{"formula": "Ni6Fe5Ge", "sg": "Immm, No. 71", "xc": "GGA-PBEsol", "B_0 [GPa]": 209}
{"formula": "Ga12O17", "sg": "C2/m", "xc": "r²SCAN", "B_0 [GPa]": 118}
{"formula": "LaRu4P12", "sg": "Im-3", "expt.": "bulk modulus 172 GPa (powder, high-pressure synchrotron XRD)", "xc": "r²SCAN, Reuss's bound at 300 K", "B_0 [GPa]": 167}
{"formula": "NaCl-type praseodymium monoxide", "xc": "r²SCAN", "B_0 [GPa]": 143}